HSE06 hybrid DFT gives V3PuCs2F12 (space group C2/m, monoclinic) a calculated VBM–CBM gap of 0.00 eV. r²SCAN+rVV10 gives YBr3 (space group R-3, rhombohedral) (temperature: 300 K) a v_median of heat carriers along the axis of largest κ of 1.0 km s⁻¹ and a median heat-carrier lifetime in the most thermally conductive direction of 7.4 ps. DFT (PBEsol) predicts that CoZr2Si2 (space group Immm, orthorhombic) has a lowest zone-center optical phonon frequency (negative if imaginary) of 156.2 1/cm. HSE06 hybrid DFT predicts that IrCr2BiO8 (space group Cmmm, orthorhombic) has a largest sphere-integrated Cr moment magnitude of 2.39 μB, a largest sphere-integrated Ir moment magnitude of 0.81 μB and a largest sphere-integrated O moment magnitude of 0.16 μB. GAM gives Hf4InSn (space group Cmmm) a formation enthalpy of -0.22 eV atom⁻¹. r²SCAN+rVV10 gives HgGe2S4 (space group I4/m, tetragonal) a calculated VBM–CBM gap of 1.53 eV. r2SCAN meta-GGA predicts that WPtSrO6 (space group P312, trigonal) (temperature: 300 K) has a κ_L of 4.8 W m-1 K-1, an isotopically pure lattice thermal conductivity of 4.8 W m-1 K-1, a κ_ph with boundary scattering for 100 nm grains of 3.4 W m-1 K-1, a thermal diffusivity of the lattice of 2.2 mm²/s, a C_V of 2.22 MJ/(m³ K) and a heat-capacity-weighted anharmonic linewidth (% of frequency) of 1.5. r2SCAN meta-GGA predicts that cubic CdSe (space group F-43m, cubic) (+2.25% uniaxial deformation along [111]) has a m_e* of 0.09 m_0. Experimentally, CdSe (F-43m) has an electron mass of 0.119 m_e (film, doped, 10.5 nm, 4.2 K, cyclotron resonance).